Calculated properties

Pr₈B₇Cl₇ (P1̄) by DFT (r2SCAN) => opaque-surface solar absorptance α_sol 64 %, visible transmittance T_vis at a film thickness of 10 nm 48 %, hyperbolic spectral bandwidth Δ(ħω) 0.00 eV, avg. Im ε_inter for λ from 800 to 2500 nm 12
melt-quenched amorphous Se₃₄Te₂₉Ge₂₇Sb₁₀ by r2SCAN+rVV10 (remark: a learned potential made the glass) => mass density ρm 5.00 g/cm^3
digallium pentatelluride (Cmc2₁), two-dimensional crystal, 2 layers by HSE12s => calculated energy band gap 1.34 eV [experimental value: Ga2Te5 (I4/m): smallest direct gap = 1.36 eV (film, optical absorption corrected for scattering)]
Ti2ON2 (P1) by DFT (r2SCAN) => m*_DOS (electrons) 0.99 m_0, conduction band effective density of states Nc at 300 K 2.5e+19 per cm³, energy distance from the lowest conduction band to the next 0.56 eV, hole mass 1.3 m_0, DOS effective mass m*_DOS (holes) 2.5 m_0, effective density of states in the valence band at 300 K 9.6e+19 per cm³
ZrOTe (P4/nmm), at 300 K by r2SCAN+rVV10 => median heat-carrier speed in the most thermally conductive direction 2.4 km s⁻¹, κ-weighted median phonon lifetime for transport along the most conductive direction 16 ps
CoFe₂ (I4/mmm) by DFT (r2SCAN) => plasma frequency 6.65 eV, square root of the mean-square Fermi velocity 8.15 ×10⁵ m/s, bulk resistivity × electron mean free path 10.4 ×10⁻¹⁶ Ω m², ωp,min 6.62 eV, maximum plasma energy ħω_p 6.66 eV, ρλ product along the best axis 9.90 ×10⁻¹⁶ Ω m²
lead fluoride sulfate (C2/c), oxygen-site nitrogen, site 8f at 0.09 0.36 0.29 by r2SCAN with HSE06 band edges => no-phonon line energy for electron trapping by the defect in charge state 0 3.73 eV, E_rel (e⁻ capture at q = 0) 1.49 eV, mean phonon energy ħω for electron capture at q = 0 70 meV, classical CC-diagram barrier to nonradiative electron trapping by a defect of charge 0 0.84 eV, free-to-bound emission peak (radiative electron capture, initial q = 0) 2.24 eV, emission bandwidth at 300 K for electron capture by a center of charge 0 0.81 eV
TlBaO2Br (Cmcm) by DFT (r2SCAN) => EFG Vzz (Tl) -83.7 ×10²¹ V/m², η of the EFG at Tl 0.03, EFG Vzz (Ba) 12.7 ×10²¹ V/m², η of the EFG at Ba 0.25, magnitude of the Ba quadrupole coupling constant 72.4 MHz, position of the highest-frequency peak in the barium NQR spectrum 36.6 MHz
PbSrBr₂F₂ (P4mm) by r2SCAN shifted to the HSE06 gap + spin-orbit coupling => long-wavelength refractive index 2.02, high-frequency relative permittivity 4.07, refractive index at a wavelength of 589 nm 2.09, static electronic birefringence 0.100, refractive-index anisotropy at 589 nm 0.118, Abbe coefficient 19
SnZn₂GeN₄ (Pmn2₁) by Boltzmann equation in the hybrid HSE06 => wave-like tunneling fraction of κL at 300 K from the Boltzmann transport equation with HSE06 0.41 %, anisotropy factor κ_lat(max)/κ_lat(min) at T = 300 K from the BTE with the HSE06 hybrid functional 1.18, LTC in the most thermally resistive direction at 300 K from the phonon Boltzmann equation at the HSE06 level 42.31 W/mK, mean relative phonon linewidth at 300 K (BTE, HSE06) 0.58 %, directionally averaged HSE06 κL at 300 K 47.2 W/mK
W₂V (I4/mmm), (001) slab, 4.6 Å film by hybrid DFT (HSE06) => density of states N(E) averaged over approximately EF ± 0.2 eV 0.796 states/eV per atom
RhSc₂K₃O₆ (C2/m) by DFT (r2SCAN) => m*_DOS (electrons) 9.2 m_0, conduction band effective density of states Nc at 300 K 7e+20 per cm³, energy distance from the lowest conduction band to the next 0.00 eV, hole mass 6.3 m_0, DOS effective mass m*_DOS (holes) 8.8 m_0, effective density of states in the valence band at 300 K 6.5e+20 per cm³
Sc8Ru2Al (Imm2) by DFT (r2SCAN) => magnitude of the Al quadrupole coupling constant 3.07 MHz, position of the highest-frequency peak in the aluminum NQR spectrum 0.841 MHz
V3WAl2C2 (P3m1), (11-20) surface, 7.3 Å film by DFT-PBEsol => density of states N(E) averaged over approximately EF ± 0.2 eV 0.681 states/eV per atom
Co₁₂Sc₂P₇ (P6̄), (112̄0) slab, terminated by Co over Sc₂P, Co and P by DFT (r2SCAN) => E_vac − EF 3.66 eV
Al₃Sc₁₂Y (P4/mmm) by DFT (r2SCAN) => volume per atom 23.2 A^3/atom